Calculated properties

As measured, unstrained InP (F-43m) has a = 5.87 Å (300 K). As measured, unstrained InP (cubic -43m, F-43m) has a density of 4.787 g/cm³. GGA-PBEsol predicts that ZB InP (uniaxial strain ∥ [111]: +1%) has a cell parameter a of 5.884 angstrom, a mass density of 4.753 g cm⁻³, a mean nearest-neighbor separation of 2.546 angstrom, a smallest first-neighbour distance of phosphorus of 2.546 angstrom, a longest center-to-vertex distance in the P coordination polyhedron of 2.555 angstrom and a mean transverse normal strain of -0.230 %.
GGA-PBE gives TmNiP (#194) a cell parameter a of 3.872 angstrom and a cell parameter along the c axis of 15.11 angstrom.
GGA-PBEsol gives ordered AlAs0.5Sb0.5 (#115) (at p = 4 GPa) a cell parameter a of 4.111 angstrom, a cell parameter along the c axis of 5.813 angstrom, a mass density of 4.238 g cm⁻³, a mean nearest-neighbor separation of 2.485 angstrom, a smallest first-neighbour distance of aluminum of 2.451 angstrom and a longest center-to-vertex distance in the Al coordination polyhedron of 2.587 angstrom.
Measurements on TiC (Fm-3m) find a = 4.329 Å (NaCl (B1) type, stoichiometric composition) and a density of 4.95 g/cm³ (theoretical (fully dense)). GGA-PBEsol gives rock-salt TiC a cell parameter a of 4.293 angstrom, a mass density of 5.026 g cm⁻³ and a mean nearest-neighbor separation of 2.147 angstrom.
GGA-PBEsol predicts that BeZnS2 (P3m1) (-2% uniaxial strain along [0001]) has a cell parameter a of 3.611 angstrom, a cell parameter along the c axis of 5.836 angstrom, a mass density of 3.490 g cm⁻³, a mean nearest-neighbor separation of 2.143 angstrom, a smallest first-neighbour distance of zinc of 2.262 angstrom and a longest center-to-vertex distance in the Zn coordination polyhedron of 2.279 angstrom.
GGA-PBEsol predicts that InAl2N3 (P3m1) (+1.5% biaxial strain in the (0001) plane) has a cell parameter a of 3.276 angstrom, a cell parameter along the c axis of 7.955 angstrom, a mass density of 4.735 g cm⁻³, a mean nearest-neighbor separation of 1.929 angstrom, a smallest first-neighbour distance of nitrogen of 1.864 angstrom and a longest center-to-vertex distance in the N coordination polyhedron of 2.172 angstrom.
GGA-PBEsol gives gallium on the aluminum site in ordered In0.5Al0.5Bi (#115) (1-in-8 replacement) a cell parameter a of 4.608 angstrom, a cell parameter along the c axis of 6.573 angstrom, an average distance from the dopant site to its 4 nearest neighbors of 2.760 angstrom and a ΔV_atom/V_atom of -0.006 %.
GGA-PBEsol predicts that TaW2 (#69) has a cell parameter a of 3.181 angstrom, a unit-cell edge length b of 4.540 angstrom, a cell parameter along the c axis of 13.50 angstrom, a mass density of 18.70 g cm⁻³ and a mean nearest-neighbor separation of 2.727 angstrom.
PBE+D3(BJ) gives ScTaAs2I2 (#6) (at p = 1 GPa) a cell parameter a of 6.141 angstrom, a unit-cell edge length b of 3.772 angstrom, a cell parameter along the c axis of 6.746 angstrom, a mass density of 6.690 g cm⁻³, a mean nearest-neighbor separation of 2.650 angstrom and a ⟨d⟩ from the Sc site to its 3 NNs of 2.681 angstrom.
Measurements on NbN (P-6m2) find a = 2.95, c = 2.772 Å (WC type, N-deficient, NbN0.80-NbN0.90). Measurements on NbN (NaCl type, Fm-3m) find a density of 8.4 g/cm³. GGA-PBEsol gives WC-type NbN (#187) a cell parameter a of 2.935 angstrom, a cell parameter along the c axis of 2.857 angstrom, a mass density of 8.331 g cm⁻³, a mean nearest-neighbor separation of 2.216 angstrom, a smallest first-neighbour distance of niobium of 2.216 angstrom and a longest center-to-vertex distance in the Nb coordination polyhedron of 2.216 angstrom.
In the lab, BN (F-43m) shows a = 3.615 Å (zincblende, 298 K) and a density of 3.5 g/cm³ (cubic (zincblende), X-ray lattice constant). GGA-PBEsol gives BN (F-43m) a cell parameter a of 3.608 angstrom, a mass density of 3.511 g cm⁻³, a mean nearest-neighbor separation of 1.562 angstrom and an average distance from B to its 4 nearest neighbors of 1.562 angstrom.
Experimentally, CsCl (Pm-3m) has a = 4.11 Å (CsCl type, 298 K) and a density of 3.988 g/cm³ (CsCl type). GGA-PBEsol predicts that α-CsCl has a cell parameter a of 4.071 angstrom, a mass density of 4.143 g cm⁻³, a mean nearest-neighbor separation of 3.526 angstrom and a closest interatomic contact involving cesium of 3.526 angstrom.
GGA-PBEsol predicts that TaSiC2 (#160) has a cell parameter a of 3.188 angstrom, a cell parameter along the c axis of 16.56 angstrom, a mass density of 7.966 g cm⁻³ and a mean nearest-neighbor separation of 1.955 angstrom.
As measured, SiO2 (P42/mnm) has a = 4.18, c = 2.67 Å (stishovite, 298 K) and a density of 4.287 g/cm³ (stishovite). GGA-PBEsol predicts that stishovite (SiO2) (P42/mnm) has a cell parameter a of 4.197 angstrom, a cell parameter along the c axis of 2.679 angstrom, a mass density of 4.229 g cm⁻³, a mean nearest-neighbor separation of 1.766 angstrom, a smallest first-neighbour distance of silicon of 1.766 angstrom and a longest center-to-vertex distance in the Si coordination polyhedron of 1.816 angstrom.
Measurements on Cs2AgBiBr6 (cubic double perovskite, Fm-3m) at ambient pressure find a = 11.278 Å (300 K, neutron powder diffraction). r²SCAN gives elpasolite Cs2AgBiBr6 (at p = 1.5 GPa) a cell parameter a of 11.15 angstrom, a mass density of 5.095 g cm⁻³, a mean nearest-neighbor separation of 2.995 angstrom, a smallest first-neighbour distance of bromine of 2.749 angstrom, a longest center-to-vertex distance in the Br coordination polyhedron of 2.824 angstrom and a change in cell volume of -5.073 %.
Measurements on Mg2La (Fd-3m) find a = 8.73 Å (C15) and a density of 3.677 g/cm³. GGA-PBEsol gives Mg2La (#227) a cell parameter a of 8.677 angstrom, a mass density of 3.814 g cm⁻³ and a mean nearest-neighbor separation of 3.244 angstrom.
GGA-PBEsol gives ordered In0.6Ga0.4P0.8As0.2 (#8) a cell parameter a of 7.040 angstrom, a unit-cell edge length b of 4.064 angstrom and a cell parameter along the c axis of 16.79 angstrom.
Experiment gives Pt (Fm-3m) at ambient pressure a density of 21.45 g/cm³ (pure). Experiment gives Pt (fcc, Fm-3m) at ambient pressure a = 3.931 Å (298 K). GGA-PBEsol predicts that Pt (Fm-3m) (at 20 GPa) has a cell parameter a of 3.841 angstrom, a mass density of 22.86 g cm⁻³, a mean nearest-neighbor separation of 2.716 angstrom, a smallest first-neighbour distance of platinum of 2.716 angstrom, a longest center-to-vertex distance in the Pt coordination polyhedron of 2.716 angstrom and a change in cell volume of -5.749 %.
In the lab, Ag3In (Pm-3m) at ambient pressure shows a = 4.144 Å (diffraction). GGA-PBEsol predicts that α′-Ag3In (at p = 5 GPa) has a cell parameter a of 4.080 angstrom, a mass density of 10.72 g cm⁻³, a mean nearest-neighbor separation of 2.885 angstrom, a smallest first-neighbour distance of silver of 2.885 angstrom, a longest center-to-vertex distance in the Ag coordination polyhedron of 2.885 angstrom and a change in cell volume of -4.277 %.
GGA-PBEsol gives SrGaGeH (#156) (+1% equibiaxial strain in (0001)) a cell parameter a of 4.240 angstrom, a cell parameter along the c axis of 4.824 angstrom, a mass density of 5.107 g cm⁻³, a mean nearest-neighbor separation of 2.121 angstrom, a smallest first-neighbour distance of hydrogen of 1.744 angstrom and a longest center-to-vertex distance in the H coordination polyhedron of 1.744 angstrom.
Measurements on SnCu (NiAs type, P63/mmc) at ambient pressure find a = 4.198, c = 5.096 Å. GGA-PBEsol gives NiAs-type SnCu (at p = 2 GPa) a cell parameter a of 4.094 angstrom, a cell parameter along the c axis of 4.940 angstrom, a mass density of 8.443 g cm⁻³, a mean nearest-neighbor separation of 2.568 angstrom, a smallest first-neighbour distance of tin of 2.667 angstrom and a longest center-to-vertex distance in the Sn coordination polyhedron of 2.667 angstrom.
In the lab, NaAlSi (P4/nmm) at ambient pressure shows a = 4.119, c = 7.362 Å (polycrystal). GGA-PBEsol predicts that NaAlSi (#129) (at p = 4 GPa) has a cell parameter a of 4.014 angstrom, a cell parameter along the c axis of 7.047 angstrom, a mass density of 2.284 g cm⁻³, a mean nearest-neighbor separation of 2.666 angstrom, a smallest first-neighbour distance of aluminum of 2.524 angstrom and a longest center-to-vertex distance in the Al coordination polyhedron of 2.524 angstrom.
Measurements on Nb2AlC (P63/mmc) find a = 3.1, c = 13.8 Å (MAX phase) and a density of 6.34 g/cm³ (polycrystal). GGA-PBEsol predicts that Nb2AlC MAX phase (#194) has a cell parameter a of 3.091 angstrom, a cell parameter along the c axis of 13.84 angstrom, a mass density of 6.518 g cm⁻³, a mean nearest-neighbor separation of 2.340 angstrom, a smallest first-neighbour distance of carbon of 2.169 angstrom and a longest center-to-vertex distance in the C coordination polyhedron of 2.169 angstrom.
Experiment gives unstrained CaMg2Sb2 (Al2CaSi2 type, P-3m1) a density of 3.95 g/cm³ (direct density measurement). Experiment gives unstrained CaMg2Sb2 (P-3m1) a = 4.66, c = 7.58 Å (diffraction). GGA-PBEsol predicts that CaMg2Sb2 (#164) (-0.5% equibiaxial strain in (0001)) has a cell parameter a of 4.620 angstrom, a cell parameter along the c axis of 7.485 angstrom, a mass density of 3.986 g cm⁻³, a mean nearest-neighbor separation of 2.911 angstrom, a smallest first-neighbour distance of magnesium of 2.834 angstrom and a longest center-to-vertex distance in the Mg coordination polyhedron of 2.914 angstrom.